First-principles data

[DFT (r2SCAN)] beta-zinc(II) oxalate: mean longitudinal polar phonon = 32 meV
[vdW-DF2] MnFe (Cmcm) (remark: doubtful: it includes the strain energy of another functional's geometry): formation energy = 0.14 eV per atom
[DFT (r2SCAN)] La2NH3 (C2/m): hole mass (along b) = 1.2 m_e, hole mass (at 12° from c) = 4.0 m_e, hole mass (at 12° from the normal to the bc plane) = 17 m_e
[DFT (r2SCAN)] ordered Hf1.5Zr0.5Al (P-3m1): formation energy = -0.33 eV per atom
[r2SCAN+rVV10] CsW3Te3 (P6_3/m): bulk modulus = 33 GPa
[DFT (r2SCAN)] MnFe6P4 (P-6m2): log moment slope with log volume = 1.85, hydrostatic bulk modulus = 136 GPa
[r2SCAN+rVV10] KGaBr6 (P1): electron mass (at 23° from [101]) = 1.1 m_e, electron mass (at 9° from the normal to the ac plane) = 13 m_e, electron mass (at 5° from [10−1]) = 42 m_e
[PET-OMAD-S (machine-learned potential)] BaMg3O4 (Cmmm): lowest optical phonon at the zone centre (negative if imaginary) = -123.6 cm⁻¹
[DFT (r2SCAN)] LaNiSb2 (P4/nmm): field gradient Vzz (La) = -2.51 ×10²¹ V/m², field gradient's asymmetry (La) = 0.00, quadrupole coupling size (La) = 12.5 MHz, highest NQR line (La) = 2.68 MHz, field gradient Vzz (Ni) = 0.70 ×10²¹ V/m², field gradient's asymmetry (Ni) = 0.00
[hybrid DFT (HSE06)] LaRh2Si2C (I4/mmm), on the lattice of LaRh2Si2N (remark: without LO-TO splitting): highest zone-center phonon = 1137 cm⁻¹
[hybrid DFT (HSE06)] C20H12F6O4 (P-1): calculated least direct gap = 3.09 eV, calculated band gap with spin-orbit coupling = 3.09 eV
[hybrid DFT (HSE06)] a-Al2O3, As_{Al} defect (remark: this method missed its lab check; a learned potential made the glass; often inside a band): standard deviation over sites of the vertical level above valence band (charge 0 to +1) = 0.41 eV
[DFT (r2SCAN)] Hf2RuPdSb2 (I-42d): mean phonon frequency (Hf) = 125 cm-1, mean phonon frequency (Ru) = 187 cm-1, mean phonon frequency (Pd) = 154 cm-1, mean phonon frequency (Sb) = 151 cm-1
[hybrid DFT (HSE06)] RbSnH (P21/m): calculated least direct gap = 1.01 eV, calculated band gap with spin-orbit coupling = 0.95 eV, calculated least direct gap with spin-orbit coupling = 0.96 eV
[r2SCAN+rVV10] amorphous niobium hafnium oxide (Hf/(Nb+Hf) = 0.45) (remark: a learned potential made the glass): density = 6.23 g/cm³
[LAK] B2AsP (P-4m2): energy of mixing from BP and BAs in the F-43m structure = 19.96 meV/atom
[DFT (r2SCAN)] SrCo2In9 (P6/mmm): interband ε2 (0.5 eV) = 12, interband ε2 (0.75 eV) = 25, interband ε2 (1 eV) = 54, interband ε2 (1.25 eV) = 52, interband ε2 (1.5 eV) = 42, interband ε2 (2 eV) = 28
[r2SCAN+rVV10 with HSE06 band edges] ZnAl2Te4 (I-4), Al vacancy, site 2b at 0 0 0.5 (remark: further charges may be stable): zero phonon line (electron capture at charge -2) = 0.82 eV, relaxation energy (electron capture at charge -2) = 0.22 eV, mean phonon energy (electron capture at charge -2) = 25 meV, lower bound on the Huang Rhys factor (electron capture at charge -2) = 8.8, classical barrier to nonradiative capture (electron capture at charge -2) = 0.42 eV, emission peak if radiative (electron capture at charge -2) = 0.61 eV
[r2SCAN + spin-orbit coupling] IrSbP (P2_1/c) (remark: The undoped crystal's own electrons and holes change the coefficient by 10 μV/K or more up to 10¹⁸ per cm³ at 900 K, and the second set's often at heavier doping and lower temperature too. Those values hang on the gap, and on giving electrons and holes the same relaxation time. r2SCAN usually makes a gap too narrow. HSE06 gives these bands a gap of 1.39 eV): undoped Seebeck coefficient with scattering by density of states (600 K) = 727 μV/K, undoped Seebeck coefficient with scattering by density of states (900 K) = 468 μV/K
[r2SCAN+rVV10] Cs2Ag2HgCl6 (R-3m): electrons per atom (filled shells, Cs 5p) = 6.0, band centre from the valence band top (filled shells, Cs 5p) = -7.12 eV, electrons per atom (filled shells, Ag 4d) = 9.8, band centre from the valence band top (filled shells, Ag 4d) = -2.34 eV, electrons per atom (filled shells, Hg 5d) = 10, band centre from the valence band top (filled shells, Hg 5d) = -5.64 eV
[PBE0] B2 ZrRu: formation energy = -0.93 eV per atom; vs experiment: formation enthalpy -137 kJ/mol (calorimetry)
[hybrid DFT (HSE06)] CdAlSbS (R3m), Al vacancy (remark: further charges may be stable): transition level above valence band (+1/-1) = 0.37 eV, transition level below conduction band (+1/-1) = 0.68 eV, transition level above valence band (-1/-2) = 0.94 eV, transition level below conduction band (-1/-2) = 0.10 eV
[DFT (r2SCAN)] Ba2PrRuO6 (Fm-3m): mean Bader charge (Ba) = 1.59 e, mean Bader charge (Pr) = 2.14 e, mean Bader charge (Ru) = 2.16 e, mean Bader charge (O) = -1.25 e
[DFT (r2SCAN)] La2NiPd3Sn4 (P-4m2), 119Sn Mössbauer spectrum: mean isomer shift against CaSnO3 or SnO2 = 1.74 mm/s